Computed values

With PBEsol, we obtain for In2GaAlSb4 [P-4m2, no. 115] a K_0 of 46 GPa. Calculations on BaNd2BeO5 [P21/c, no. 14] with r2SCAN yield an n-type DOS effective mass of 1.3 m0, a conduction band effective density of states N_c at 300 K of 3.6e+19 cm^-3, an energy separation to the next conduction band of 0.21 eV, a m_h of 2.4 m0, a valence band DOS mass of 2.5 m0 and an effective density of states in the valence band at 300 K of 9.7e+19 cm^-3. With r2SCAN, we obtain for Sr2InTeO6 [P21/c, no. 14] a V_zz at the Sr nucleus of -4.61 ×10²¹ V/m², an electric field gradient asymmetry η at the strontium nucleus of 0.40, an absolute value of the nuclear quadrupole coupling constant of strontium of 34.0 MHz, a position of the highest-frequency peak in the strontium NQR spectrum of 5.60 MHz, a V_zz at the In nucleus of 1.06 ×10²¹ V/m² and an electric field gradient asymmetry η at the indium nucleus of 0.33. Calculations on RuIn3 [P42/mnm, no. 136] (-2.4% biaxial strain in the (110) plane) with r2SCAN yield a lowest zone-centre optic mode frequency (negative when imaginary) of 51.34 cm⁻¹, a mean phonon thermal conductivity κ_ph at a temperature of 300 K of 4.181 W/mK, a 300 K lattice thermal conductivity (LTC) transverse to the c axis of 4.431 W/mK, a lattice thermal conductivity κ_L along c at 300 K of 3.680 W/mK and a Tr(κ_L)/3 at 300 K with zero isotopic mass variance of 4.197 W/mK. Experimentally, unstrained RuIn3 (P42/mnm) has a thermal conductivity of 2 W/(m K) (polycrystal, 290 K, steady state). Experimentally, unstrained RuIn3 (P42/mnm) has a thermal conductivity of 5.5 W/(m K) (300 K, less the electrons' part, lattice part). Calculations on holes in zirconium oxide phosphate (Zr2O(PO4)2) [Cmce, no. 64] with r2SCAN + SOC yield a S at carrier concentration 1e+18 cm⁻³ and T = 600 K of 786 μV/K, a S at carrier concentration 1e+19 cm⁻³ and T = 600 K of 588 μV/K, a S at carrier concentration 1e+20 cm⁻³ and T = 600 K of 390 μV/K and a S at carrier concentration 1e+21 cm⁻³ and T = 600 K of 199 μV/K. Calculations on Ba4BiSn3O12 [Im-3m, no. 229] with r2SCAN yield a plasma energy of 1.92 eV, an rms Fermi velocity ⟨v_F²⟩^(1/2) of 3.65 ×10⁵ m/s and a bulk resistivity × electron mean free path of 55.7 ×10⁻¹⁶ Ω m². Calculations on Al3Ir on amorphous HfSiO4 with r2SCAN (remark: a learned potential made the glass) yield a vacuum work function of the electrode cleaved from the insulator of 4.070 eV and an unrelaxed work of separation of 1.206 J/m². Calculations on Ba2HgF6 [Immm, no. 71] with r2SCAN yield an n-type DOS effective mass of 0.82 m0, a conduction band effective density of states N_c at 300 K of 1.8e+19 cm^-3, an energy separation to the next conduction band of 3.82 eV, a m_h of 5.4 m0, a valence band DOS mass of 9.1 m0 and an effective density of states in the valence band at 300 K of 6.9e+20 cm^-3. With r2SCAN, we obtain for Ba2Au4AlSn3 [P-4m2, no. 115] a shortest Au–Al bond length of 2.73 Å, a shortest Au–Sn bond length of 2.73 Å and a shortest Ba–Sn bond length of 3.61 Å. Calculations on Cs3Ag3P2 [R-3m] with PET-OMAD-S (machine-learned potential) yield a K_0 of 22 GPa. Calculations on Yb2InGe2 [P4/mbm] with r2SCAN yield a heat of formation of -0.72 eV per atom. Calculations on Cr3GaCN [P-3m1] with HSE06 yield a calculated band-gap energy of 0.00 eV. With r2SCAN+rVV10, we obtain for In3Sb2Te [Immm, no. 71] a heat of formation of -0.19 eV per atom. With r2SCAN, we obtain for Ta6ReTc [I4/mmm, no. 139] a V_zz at the Re nucleus of -10.2 ×10²¹ V/m², an electric field gradient asymmetry η at the rhenium nucleus of 0.00, an absolute value of the nuclear quadrupole coupling constant of rhenium of 479 MHz, a position of the highest-frequency peak in the rhenium NQR spectrum of 144 MHz, a V_zz at the Tc nucleus of -3.48 ×10²¹ V/m² and an electric field gradient asymmetry η at the technetium nucleus of 0.00. With r2SCAN+rVV10, we obtain for NaF (100)/TmNiSb (110), fit 2 an ideal work of separation of 0.664 J/m², a shortest interfacial contact distance of 2.23 Å and an interfacial dipole of -2.56 eV. Calculations on Co2Si on CdSe(0001) with r2SCAN yield a γ_int of 1.35 J/m². With r2SCAN, we obtain for calcium dodecaboride (CaB12) [Fm-3m, no. 225] a V_zz at the Ca nucleus of 0.00 ×10²¹ V/m², a V_zz at the B nucleus of 1.34 ×10²¹ V/m², an electric field gradient asymmetry η at the boron nucleus of 0.83, an absolute value of the nuclear quadrupole coupling constant of boron of 1.31 MHz and a position of the highest-frequency peak in the boron NQR spectrum of 0.727 MHz. With r2SCAN, we obtain for KCaCuF6 [Imma, no. 74] an electron occupation of the 3p subshell per potassium atom of 6.0, an occupied K 3p band center relative to the valence band maximum of -9.87 eV, an electron occupation of the 3d subshell per copper atom of 8.7, an occupied Cu 3d band center relative to the valence band maximum of -3.50 eV, an electron occupation of the 2p subshell per fluorine atom of 5.7 and an occupied F 2p band center relative to the valence band maximum of -2.04 eV. Calculations on Au8InAl2 [C2/m, no. 12] with r2SCAN yield a DOS at E_F with SOC of 0.23 per eV per atom. Calculations on NbFeIrNi [P2/m, no. 10] with HSE06 yield a calculated band-gap energy of 0.00 eV. With mBEEF, we obtain for a (100) film of CaCo2P2 (about 8 Å thick (on the ordered crystal's own axes), with Ba for the outermost Ca) a density of states within about 0.2 eV of the Fermi energy of 0.689 states/eV per atom. With r2SCAN, we obtain for Ti4CoIr [P4/mmm] an average volume per atom of 14.9 A^3/atom. With PET-OMat-S (machine-learned potential), we obtain for Ag2Au [I4/mmm, no. 139] (on the lattice of Pd2Au) a lowest zone-centre optic mode frequency (negative when imaginary) of 95.34 cm⁻¹. With r2SCAN+rVV10, we obtain for BaLaAgS3 [Pnma, no. 62] a heat of formation of -1.95 eV per atom.